We ran r2SCAN on Ga₃AsP₂ (space group Imm2) and found that its V/N is 21 Å³/atom.
When NiZr₂ (space group I4/mcm) is calculated with PBE, the V/N is 18 Å³/atom. Experimentally, NiZr2 (I4/mcm) has a volume of 18.47 Å³/atom (diffraction).
We ran PET-OMAD-S (machine-learned potential) on RuOsAl4 (space group Cmmm) and found that its V/N is 14 Å³/atom.
When Bi₂ZnBa (space group I4/mmm) is calculated with r2SCAN+rVV10, the V/N is 32 Å³/atom.
When 3C-SiC ((110) plane strained biaxially by +4.5%) is calculated with RPBE, the V/N is 12 Å³/atom. When unstrained SiC (F-43m) is measured, the volume is 10.35 Å³/atom (diffraction).
We ran r2SCAN+rVV10 on CdBrCl (space group P63mc) and found that its V/N is 27 Å³/atom.
When EuLiOTe (space group P4/nmm) is calculated with r2SCAN, the V/N is 21 Å³/atom.
When RbYS2 (space group R-3m) (-2% biaxial strain in the (0001) plane) is calculated with PET-OMat-S (machine-learned potential), the V/N is 27 Å³/atom. Experimentally, unstrained RbYS2 (R-3m) has a volume of 26.95 Å³/atom (302 K, diffraction).
We ran PET-OMAD-S (machine-learned potential) on CsCl-type HgCa (space group Pm3̄m) and found that its V/N is 26 Å³/atom.
When CsBa₃N₃Te₃ (space group P2/m) is calculated with r2SCAN, the V/N is 37 Å³/atom.
When half-Heusler NiTiGe is calculated with SCAN, the V/N is 15 Å³/atom.
We ran r2SCAN on AlCuS₂ (space group Cmmm) and found that its V/N is 19 Å³/atom. Experiment gives AlCuS2 (I-42d) a volume of 18.57 Å³/atom (diffraction).